Simulation summary

formula & space group & case & theory & result & measured \\
\hline
tetragonal dichromium boride & - & - & DFT (r2SCAN) & cell length a 5.109 Å; lattice constant c 4.245 Å; ρ 6.883 g cm⁻³; average nearest-neighbor distance ⟨d$_{NN}$⟩ 2.161 Å; distance from boron to the closest atom in its first coordination shell 2.122 Å; maximum distance from B to its first-shell neighbors 2.181 Å & a = 5.18, c = 4.32 Å (CuAl2 type), density 6.53 g/cm³ (tetragonal) \\
WMoS$_{3}$Se & - & Sb replacing Se in a sheet, 1 in 6 & DFT (r2SCAN) & cell length a 3.214 Å; b-axis lattice constant 5.569 Å; z$_{max}$ − z$_{min}$ of the atomic positions 3.620 Å; ⟨d$_{NN}$⟩ (dopant site, 3-fold coordination) 2.773 Å; ΔA$_{atom}$/A$_{atom}$ 0.031 % & - \\
Sr2TeBr2 & P-3m1 & - & r2SCAN+D3(BJ) & cell length a 4.830 Å; lattice constant c 8.694 Å & - \\
MgCdZn$_{2}$S$_{4}$ & P$\bar{4}$2m & - & DFT (r2SCAN) & cell length a 5.549 Å; lattice constant c 5.636 Å; ρ 3.786 g cm⁻³; average nearest-neighbor distance ⟨d$_{NN}$⟩ 2.386 Å; mean separation ⟨d⟩ between sulfur and its 4 closest neighbors 2.417 Å & - \\
Nb3VAu2 & P1 & - & DFT (PBEsol) & cell length a 2.747 Å; b-axis lattice constant 5.459 Å; lattice constant c 6.937 Å; ρ 12.15 g cm⁻³; average nearest-neighbor distance ⟨d$_{NN}$⟩ 2.713 Å & - \\
potassium tetratitanate (K$_{2}$Ti$_{4}$O$_{9}$) & C2/m & - & hybrid DFT (HSE06) & cell length a 18.55 Å; b-axis lattice constant 3.764 Å; lattice constant c 12.01 Å; ρ 3.427 g cm⁻³; average nearest-neighbor distance ⟨d$_{NN}$⟩ 1.937 Å; cell angle beta (conventional cell) 107.0 deg & a = 18.25, b = 3.79, c = 12.01 Å (on the paper's own axes) \\
BaAuSn & P6$_{3}$/mmc & Bi replacing Sn, 1 in 8 & DFT (r2SCAN) & cell length a 4.748 Å; lattice constant c 9.927 Å; ⟨d$_{NN}$⟩ (dopant site, 3-fold coordination) 2.844 Å; change in cell volume per atom 0.516 % & - \\
Al$_{3}$N$_{2}$As & I$\bar{4}$m2 & under -0.75% of biaxial strain in the (001) plane (on the ordered crystal's own axes) & DFT (PBEsol) & cell length a 3.395 Å; lattice constant c 14.24 Å & - \\
chalcopyrite silver aluminium selenide & - & - & DFT (r2SCAN) & cell length a 6.003 Å; lattice constant c 10.93 Å & a = 5.968 Å \\
GaAlPSb & Pmm2 & - & DFT (r2SCAN) & cell length a 4.102 Å; b-axis lattice constant 4.103 Å; lattice constant c 5.823 Å; ρ 4.227 g cm⁻³; average nearest-neighbor distance ⟨d$_{NN}$⟩ 2.469 Å & - \\
V$_{2}$W$_{2}$Mo$_{3}$ & C2/m & -0.75% biaxial strain in the (001) plane & DFT (r2SCAN) & cell length a 9.262 Å; b-axis lattice constant 4.377 Å; lattice constant c 5.187 Å; ρ 12.02 g cm⁻³; average nearest-neighbor distance ⟨d$_{NN}$⟩ 2.656 Å; distance from tungsten to the closest atom in its first coordination shell 2.650 Å & - \\
HfTi$_{4}$N$_{5}$ & I4/mmm & - & DFT (r2SCAN) & cell length a 3.045 Å; lattice constant c 21.56 Å; ρ 7.309 g cm⁻³; average nearest-neighbor distance ⟨d$_{NN}$⟩ 2.100 Å; smallest interatomic separation 2.065 Å & - \\